Calculations on tetragonal BaCu2S2 (I4/mmm, #139) with r²SCAN yield a bulk modulus B_0 of 72 GPa. With r²SCAN+rVV10, we obtain for hexagonal MnMoSe4 (P-6m2, #187) a bulk modulus B_0 of 42 GPa. Calculations on zircon-type YCrO4 with PBEsol, Reuss's bound at 300 K, on the crystal relaxed again in that yield a bulk modulus B_0 of 129 GPa. Experiment gives it a bulk modulus of 136 GPa (zircon, powder, 300 K, high-pressure XRD). Calculations on cubic ScMgAuZn (F-43m, #216) with r²SCAN yield a bulk modulus B_0 of 90 GPa. Calculations on tetragonal PbSnTe2 (P4/mmm, #123) with GGA-PBEsol yield a bulk modulus B_0 of 46 GPa. Calculations on monoclinic Ga3RhO6 (P21/m, #11) with r²SCAN yield a bulk modulus B_0 of 182 GPa. With HSE, we obtain for orthorhombic NbCoNiCu (Pmmm, #47) a bulk modulus B_0 of 211 GPa. Calculations on tetragonal Pr2ZnSb4 (P-4m2, #115) with r²SCAN yield a bulk modulus B_0 of 62 GPa. Calculations on tetragonal BaBr2F8 (I-4, #82) with r²SCAN yield a bulk modulus B_0 of 20 GPa. Calculations on tetragonal PrRhNiGeSb (P4/nmm, #129) with PET-OMat-S (machine-learned potential) yield a bulk modulus B_0 of 113 GPa. Calculations on rhombohedral YSc3C2 (R-3m, #166) with GGA-PBEsol yield a bulk modulus B_0 of 75 GPa. Calculations on Ta2Nb6W (P-1) with r²SCAN yield a bulk modulus B_0 of 193 GPa. With r²SCAN, we obtain for triclinic Y3NbO7 (P1, #1) a bulk modulus B_0 of 155 GPa. Calculations on β-CsSnI3 with r²SCAN+rVV10 yield a bulk modulus B_0 of 19 GPa. Calculations on chalcopyrite AgAlS2 with r²SCAN yield a bulk modulus B_0 of 71 GPa. Calculations on HfTi2Ir3 (P4/mmm) with r²SCAN yield a bulk modulus B_0 of 237 GPa. With r²SCAN+rVV10, we obtain for monoclinic In4Se3S2 (C2/m, #12) a bulk modulus B_0 of 51 GPa. Calculations on monoclinic Al4GeSiTe2 (Cm, #8) with r²SCAN+rVV10 yield a bulk modulus B_0 of 37 GPa. With BEEF-vdW, we obtain for Ba2SBr2 (R-3m) a bulk modulus B_0 of 15 GPa. With PET-OMAD-S (machine-learned potential), we obtain for rhombohedral GaAlB2N4 (R3m, #160) a bulk modulus B_0 of 249 GPa. With r²SCAN+rVV10, we obtain for orthorhombic Sr2LaIr (Amm2, #38) a bulk modulus B_0 of 32 GPa. With r²SCAN, we obtain for hexagonal SrPd2In (P63/mmc, #194) a bulk modulus B_0 of 50 GPa. With r²SCAN, we obtain for YAlS3 (R-3) a bulk modulus B_0 of 88 GPa. With PET-OMAD-S (machine-learned potential), we obtain for rhombohedral Hf2Mo3Pt (R-3m, #166) a bulk modulus B_0 of 205 GPa.